First-principles data

AsGa3Sb2 (P3m1, #156), biaxial ε∥ = +0.75%, (0001) plane; DFT-PBE; computed VBM–CBM gap 0.00 eV
HN3Si2 (Cmc21, #36); DFT-PBE; computed lowest direct bandgap 5.11 eV
ordered Zr0.25Ti0.75O2 (Pm, #6), Nb dopant on a Ti site (site 3 of 3), substituted fraction x = 1/6; LAK (remark: doubtful: it includes the strain energy of another functional's geometry); energy of substitution 2.34 eV
EuRhIn (Pnma); DFT (r2SCAN); density 9.08 g cm⁻³; atomisation energy per atom 3.99 eV atom⁻¹; DOS at the Fermi level 0.80 per eV per atom
AsCsMnSb (P21/m, #11); r²SCAN+rVV10; density 5.03 g cm⁻³
CuF3Na (Pbam, #55); DFT (r2SCAN); formation energy from the elements -2.29 eV atom⁻¹
body-centered cubic Li, at a pressure of 0.5 GPa; DFT-PBE; computed VBM–CBM gap 0.00 eV [experiment: Li (bcc, Im-3m) at ambient pressure: band gap = 0 eV (a metal, no gap)]
L10 AuCu, biaxial ε∥ = +0.5%, (001) plane; PET-OMat-S (machine-learned potential); lowest zone-center optical phonon frequency (negative if imaginary) 149.3 cm⁻¹
InLiTe2 (R-3m, #166); r²SCAN+rVV10; density 5.82 g cm⁻³; atomisation energy per atom 2.98 eV atom⁻¹; DOS at the Fermi level 0.049 per eV per atom [experiment: InLiTe2 (tetragonal, I-42d): density = 4.87 g/cm³]
F3In (R-3c, #167); PBE0; computed lowest direct bandgap 7.08 eV; density 4.34 g cm⁻³ [experiment: band gap = 8.2 eV, density = 4.39 g/cm³ (hexagonal, 298 K)]
SiAs (P63/mmc); r²SCAN+rVV10, averaged at 300 K; ⟨mh*⟩ 0.319 m₀
alpha-GeSe (Pnma), sheet, 3 layers; rev-vdW-DF2 (remark: doubtful); cleaving energy 0.46 J m⁻²
AsBe2Sc3Si2 (P-6m2, #187); DFT (r2SCAN); r2SCAN square-wire resistivity ρ (w = 8 nm, T = 300 K) 38.8 uOhm cm
antiperovskite Ca3BiN (Pm-3m); hybrid DFT (HSE06); computed lowest direct bandgap 1.05 eV; density 4.87 g cm⁻³; energy relative to the most stable decomposition products -135 meV atom⁻¹
Co4HfPa3Sn4 (P-43m, #215); DFT (r2SCAN); r2SCAN square-wire resistivity ρ (w = 8 nm, T = 300 K) 130.6 uOhm cm
CuNb (P63/mmc, #194); DFT-PBEsol; lowest zone-center optical phonon frequency (negative if imaginary) 139.1 cm⁻¹
zinc-blende CdTe (F-43m), -1% biaxial strain in the (001) plane; DFT (LDA) (remark: without LO-TO splitting); highest phonon wavenumber at q = 0 (without LO–TO splitting) 152 cm⁻¹ [experiment: unstrained CdTe (F-43m): highest zone-centre phonon = 141 cm⁻¹ (Raman scattering)]
NbSe4Te (Cmc21, #36); optB86b-vdW; formation energy from the elements -0.42 eV atom⁻¹
YBiCl6 (P-6); DFT (r2SCAN); density 4.21 g cm⁻³; energy relative to the most stable decomposition products 26 meV atom⁻¹; atomisation energy per atom 3.64 eV atom⁻¹
rock-salt RbBr (Fm-3m), at 3 GPa; DFT-PBEsol; V/N 34.6 Å³ per atom [experiment: RbBr (Fm-3m) at ambient pressure: volume = 40.65 Å³/atom (diffraction)]
Dy2InTl5 (I4/mmm, #139); PBEsol, quasi-harmonic to first order; mean linear thermal expansivity at 300 K calculated with the PBEsol functional 20.1 ppm/°C; PBEsol Grüneisen parameter γ at 300 K 2.11; isochoric thermal pressure coefficient at 300 K calculated with the PBEsol functional 3.48 MPa/K
Bi2ScSbSe2Te4 (Pm), sheet, 1 layer; SevenNet-0+D3(BJ) (machine-learned potential); cleaving energy 0.42 J m⁻²
AlCs2F6Li (Fm-3m, #225); DFT (r2SCAN); net spin moment 0.00 μ_B/atom
HfO2: monoclinic HfO2 with 2 O added, in charge state −2, structure 3f228e; DFT (r2SCAN); energy relative to the initial configuration -0.34 eV